Calculated properties

[r2SCAN meta-GGA] triclinic titanium iridium nitride Ti6IrN (P-1): resistivity times mean free path along worst axis = 38.0 ×10⁻¹⁶ Ω m²
[r2SCAN+rVV10] C5H3N3 (P212121): vibrational free energy (50 K) = 188 meV/atom, vibrational free energy (100 K) = 186 meV/atom, vibrational free energy (200 K) = 179 meV/atom, vibrational free energy (298 K) = 169 meV/atom, vibrational free energy (600 K) = 115 meV/atom, vibrational free energy (1000 K) = 5 meV/atom
[r2SCAN+U] triclinic Nb3VP6O24 (P1): Curie temperature = 0.17 K, mean field temperature = 0.23 K, Curie Weiss temperature = 0.23 K, magnon bandwidth = 0.092 meV
[r2SCAN+rVV10] V2MoO8 (Cmm2): electron mass (along a) = 0.54 m_e, electron mass (along b) = 3.1 m_e, electron mass (along c) = 5.2 m_e
[PET-OMAD-S+D3(BJ) (machine-learned potential)] Al3AsSb2 (I-4m2): lowest optical phonon at the zone centre (negative if imaginary) = 57.96 cm⁻¹
[DFT (PBEsol)] cubic perovskite SrSiO3: hole mass (harmonic mean over directions) = 0.860 m_e
[GFN1-xTB (tight binding)] cubic Ag4I3Cl (Pm-3m): bulk modulus = 55 GPa
[r2SCAN+rVV10] monoclinic Pb2CN2Br2 (C2/m): energy above hull = 0.0 meV/atom, cohesive energy = 4.25 eV/atom, density = 6.40 g/cm³, formation energy with spin-orbit coupling = -0.383 eV/atom
[r2SCAN meta-GGA] SrSn (Cmcm): volume = 35 Å³/atom [expt.: volume = 33.92 Å³/atom (diffraction)]
[r2SCAN meta-GGA] orthorhombic intermetallic MgIn6Sn5 (Cmmm): reflectance (450 nm) = 88 %, reflectance (550 nm) = 88 %, reflectance (633 nm) = 88 %, reflectance (650 nm) = 87 %
[r2SCAN meta-GGA] orthorhombic gadolinium copper oxide Gd2CuO4 (Cmce): shear modulus = 45.8 GPa, Young's modulus = 123 GPa, Poisson ratio = 0.35, density = 8.14 g/cm³, hydrostatic bulk modulus = 129 GPa, universal anisotropy index = 7.3
[HSE06+SOC] triclinic Ba3Te4O11 (P-1), CB electrons: Seebeck coefficient at 600 K (doping 1e+18 per cm³) = -668 μV/K, Seebeck coefficient at 600 K (doping 1e+19 per cm³) = -469 μV/K, Seebeck coefficient at 600 K (doping 1e+20 per cm³) = -271 μV/K, Seebeck coefficient at 600 K (doping 1e+21 per cm³) = -65 μV/K
[r2SCAN meta-GGA] orthorhombic lanthanum germanide La2Ge5 (Cmmm): unscreened plasma energy of free electrons = 3.48 eV, least unscreened plasma energy over polarisations = 1.03 eV, lowest plasmon = 14.12 eV, sunlight absorbed by an opaque piece = 42 %, daylight through a 10 nm film = 24 %, width of hyperbolic range = 0.00 eV
[r2SCAN meta-GGA] Ta5W4Zn (P4/mmm): plasma frequency = 4.96 eV, rms Fermi velocity = 4.86 ×10⁵ m/s, resistivity times mean free path = 10.9 ×10⁻¹⁶ Ω m², lowest plasma frequency = 2.78 eV, highest plasma frequency = 5.75 eV, resistivity times mean free path along best axis = 8.19 ×10⁻¹⁶ Ω m²
[r2SCAN meta-GGA] orthorhombic intermetallic Sc2Ni2Sn (Immm): states at the Fermi level per eV per atom of its element (Sc 3d) = 0.63, states at the Fermi level per eV per atom of its element (Ni 3d) = 0.52, states at the Fermi level per eV per atom of its element (Sn 5s) = 0.015, states at the Fermi level per eV per atom of its element (Sn 5p) = 0.38
[HSE06+SOC] h-WO3 (P6_3/mcm), CB electrons: highest power factor over relaxation time (300 K) = 10 ×10¹⁰ W/(m K² s), highest power factor over relaxation time (600 K) = 28 ×10¹⁰ W/(m K² s), highest power factor over relaxation time (900 K) = 45 ×10¹⁰ W/(m K² s)
[r2SCAN+rVV10] PbSe2 (P-3m1): formation energy = -0.2 eV/atom
[r2SCAN meta-GGA] orthorhombic magnesium titanium boride Mg2TiB6 (231) surface (Pbam): work function = 3.9 eV
[DFT (PBEsol)] tetragonal intermetallic Au4Ag5 (110) surface (I4/mmm), 12.2 Å film: work function = 4.8 eV
[r2SCAN+U+rVV10] CuC4H4O4·H2O (Pmn21): shear modulus = 12 GPa, Young's modulus = 32 GPa
[HSE06 hybrid DFT] β2-ThNa2F6 (01-11) surface, outermost layer half a plane of F, subsurface F and F, from the bulk band edges: surface ionization energy = 10.7 eV
[r2SCAN+rVV10] tetragonal strontium cobalt silicide SrCoSi (P4/nmm): reflectance (450 nm) = 30 %, reflectance (550 nm) = 41 %, reflectance (633 nm) = 46 %, reflectance (650 nm) = 48 %
[r2SCAN and r2SCAN+rVV10] orthorhombic C2H2O4Pb (P2_12_12_1) (remark: signs depend on the cell's orientation): electrons' part of the Pockels coefficient (r63) = -0.05 pm/V, electrons' part of the Pockels coefficient (r52) = -0.05 pm/V, electrons' part of the Pockels coefficient (r41) = -0.05 pm/V
[r2SCAN+rVV10] Fm-3m Pt(100) on a Pm-3m RuAl(100) substrate, fit 4: work of separation = 4.82 J/m², shortest distance across = 2.45 Å, contact potential = 1.26 eV
[r2SCAN meta-GGA] hexagonal intermetallic Sc2Fe3Ir (P6_3/mmc): unscreened plasma energy of free electrons = 2.65 eV, least unscreened plasma energy over polarisations = 2.35 eV, lowest plasmon = 8.87 eV, plasmonic quality −ε1/ε2 at 633 nm = 0.32, sunlight absorbed by an opaque piece = 40 %, daylight through a 10 nm film = 26 %
[HSE06 hybrid DFT] tetragonal magnesium zirconium tungsten oxide MgZrWO6 (P4_2nm): calculated band gap = 3.9 eV
[r2SCAN+U] Sr2DyMoO6 (P21/c) (remark: 4f levels left out): energy above hull = 0.0 meV/atom, density = 6.32 g/cm³, net moment without 4f moments = 1 μB per formula unit
[MACE-MPA-0 (machine-learned potential)] hexagonal niobium telluride NbTe (P-6m2): lowest optical phonon at the zone centre (negative if imaginary) = 173.2 cm⁻¹
[r2SCAN+rVV10] GdCBr (C2/m): shear modulus = 17.0 GPa, Young's modulus = 43.5 GPa, Poisson ratio = 0.28, density = 6.23 g/cm³, hydrostatic bulk modulus = 30.6 GPa, universal anisotropy index = 2.1
[r2SCAN meta-GGA] orthorhombic intermetallic La6CuZn5 (Immm): states at the Fermi level per eV per atom of its element (La 5d) = 1.39, states at the Fermi level per eV per atom of its element (La 4f) = 0.12, states at the Fermi level per eV per atom of its element (Cu 3d) = 0.19, states at the Fermi level per eV per atom of its element (Zn 3d) = 0.020
[r2SCAN meta-GGA] hexagonal intermetallic LaPdAuSn (P-6m2): unscreened plasma energy of free electrons = 3.88 eV, least unscreened plasma energy over polarisations = 2.51 eV, lowest plasmon = 11.80 eV, sunlight absorbed by an opaque piece = 44 %, daylight through a 10 nm film = 37 %, width of hyperbolic range = 0.00 eV
[r2SCAN meta-GGA] SrB2O4 (P21/c): hole mass (along [10−1]) = 6.4 m_e, hole mass (along b) = 9.2 m_e, hole mass (at 5° from [101]) = 11 m_e